{"formula": "CuH2PbSO6 (P21/m, Z = 2, diffraction)", "source": "experimental", "unit cell volume": "249.8 Å³, or 11.35 Å³ per atom"}
{"formula": "PuGa2 (AlB2 type, P6/mmm, Z = 1)", "source": "experimental", "unit cell volume": "64.31 Å³, or 21.44 Å³ per atom"}
{"formula": "Cs2CuCl4 (Pnma, 28 atoms per cell, diffraction)", "source": "experimental", "unit cell volume": "919.8 Å³, or 32.85 Å³ per atom"}
{"formula": "La5V3Se6O7 (Pmmn, 42 atoms per cell, 293 K, diffraction)", "source": "experimental", "unit cell volume": "744 Å³, or 17.71 Å³ per atom"}
{"formula": "Na2O (antifluorite, Fm-3m, 12 atoms per cell)", "source": "experimental", "unit cell volume": "171.4 Å³, or 14.28 Å³ per atom"}
{"formula": "Pr2SnS5 (Pbam, Z = 2, 293 K, diffraction)", "source": "experimental", "unit cell volume": "346 Å³, or 21.63 Å³ per atom"}
{"formula": "C11H9 (P-1, 40 atoms per cell, 293 K, diffraction)", "source": "experimental", "unit cell volume": "353 Å³, or 8.83 Å³ per atom"}
{"formula": "Ru2CrGe (Heusler, Fm-3m, Z = 4, 298 K)", "source": "experimental", "unit cell volume": "212.9 Å³, or 13.31 Å³ per atom"}
{"formula": "K2PdO2 (Immm, Z = 2, X-ray diffraction)", "source": "experimental", "unit cell volume": "161.9 Å³, or 16.19 Å³ per atom"}
{"formula": "C5H4N7O5 (P-1, 42 atoms per cell, 173 K, diffraction)", "source": "experimental", "unit cell volume": "437.1 Å³, or 10.41 Å³ per atom"}
{"formula": "MgB2 (P6/mmm, Z = 1, 300 K, powder X-ray diffraction)", "source": "experimental", "unit cell volume": "28.97 Å³, or 9.66 Å³ per atom"}
{"formula": "K3LuV2O8 (P-3m1, Z = 1, 293 K, diffraction)", "source": "experimental", "unit cell volume": "225 Å³, or 16.07 Å³ per atom"}